K2B4O7 [P-1]; BEEF-vdW; formation energy: -2.4 eV/atom; vs measured: K2B4O7 (phase not stated): formation enthalpy -796.9 kcal/mol (polycrystal, 298 K, solution calorimetry)
Ni3S4 [Fd-3m]; PBE0; formation energy: -0.5 eV/atom; vs measured: formation enthalpy -301.1 kJ/mol (298.15 K, assessed value in thermochemical tables)
trigonal BiLa₂NaTeSe [P-3m1]; rev-vdW-DF2; formation energy: -1.4 eV/atom
orthorhombic AuW [Cmme]; LDA; formation energy: 0.2 eV/atom
C40 tantalum disilicide; RPA@r2SCAN; formation energy: -0.4 eV/atom; vs measured: formation enthalpy -28.466 kcal/mol (298 K)
trigonal Cu₂CoLa₆Ba₃ [P-31c]; GGA-PBEsol; formation energy: 0.1 eV/atom
monoclinic AuLiP₂ [Cc]; r²SCAN (remark: doubtful: it includes the strain energy of another functional's geometry); formation energy: -0.4 eV/atom
hexagonal Nb₂YB₆ [P6/mmm]; optB88-vdW (remark: doubtful: it includes the strain energy of another functional's geometry); formation energy: -0.7 eV/atom
monoclinic NaHfO₅As [C2/c]; r²SCAN; formation energy: -2.5 eV/atom
trigonal AcSrTlBr₆ [P-31c]; r2SCAN+rVV10; formation energy: -2.0 eV/atom
Hf3ZrC [Pm-3m]; SCAN; formation energy: -0.3 eV/atom
tetragonal Sn₃AlPt₁₂ [P4/mmm]; r²SCAN; formation energy: -0.5 eV/atom
tetragonal Cr₅B₃ [I4/mcm]; vdW-DF2; formation energy: -0.3 eV/atom; vs measured: formation enthalpy -0.3225 eV/atom (tetragonal, 298 K)
Na2Al2SSe3 [C2]; r²SCAN; formation energy: -1.3 eV/atom
orthorhombic VZr₁₁O₂₄ [Pmm2]; r2SCAN+U; formation energy: -3.7 eV/atom
triclinic HgPbRb₂I₆ [P1]; r2SCAN+rVV10; formation energy: -1.0 eV/atom
trigonal Zn₈S₅Se₂Te [P3m1]; LAK (remark: doubtful: it includes the strain energy of another functional's geometry); formation energy: -1.0 eV/atom
monoclinic In₃RuY₆ [P2₁/m]; r²SCAN; formation energy: -0.5 eV/atom
orthorhombic IrMgP [Pnma]; r²SCAN; formation energy: -0.7 eV/atom
rhombohedral YFrS₂ [R-3m]; r2SCAN+rVV10; formation energy: -2.1 eV/atom
orthorhombic GaPtNb₂ [Pmmm]; r²SCAN; formation energy: -0.5 eV/atom
cubic AgF₃ (silver trifluoride) [Im-3]; r²SCAN; formation energy: -1.2 eV/atom
monoclinic LiHfO₅P [C2/c]; r²SCAN; formation energy: -3.0 eV/atom
CaNiSn3 [I4mm]; MACE-MPA-0 (machine-learned potential); formation energy: -0.4 eV/atom
orthorhombic Zn₅Pd₆Mn [Cmmm]; r²SCAN; formation energy: -0.6 eV/atom
cubic W₂Ga₃Ag₃O₁₂ [Ia-3d]; r2SCAN+U; formation energy: -1.7 eV/atom
GeSi5C5Sn [Pmm2]; TM (remark: doubtful: it includes the strain energy of another functional's geometry); formation energy: 0.1 eV/atom
Pt4SnSi3S4 [P1]; GGA-PBEsol; formation energy: -0.7 eV/atom
HgZnTe2 [I-42d]; SCAN+rVV10; formation energy: -0.3 eV/atom
monoclinic FeCoTe₄ [P2/m]; r2SCAN+rVV10; formation energy: -0.1 eV/atom
tetragonal CuAlTe₂ (copper aluminum ditelluride) [I-42d]; r²SCAN; formation energy: -0.4 eV/atom
scheelite-type ZnCaF₄; r²SCAN; formation energy: -3.4 eV/atom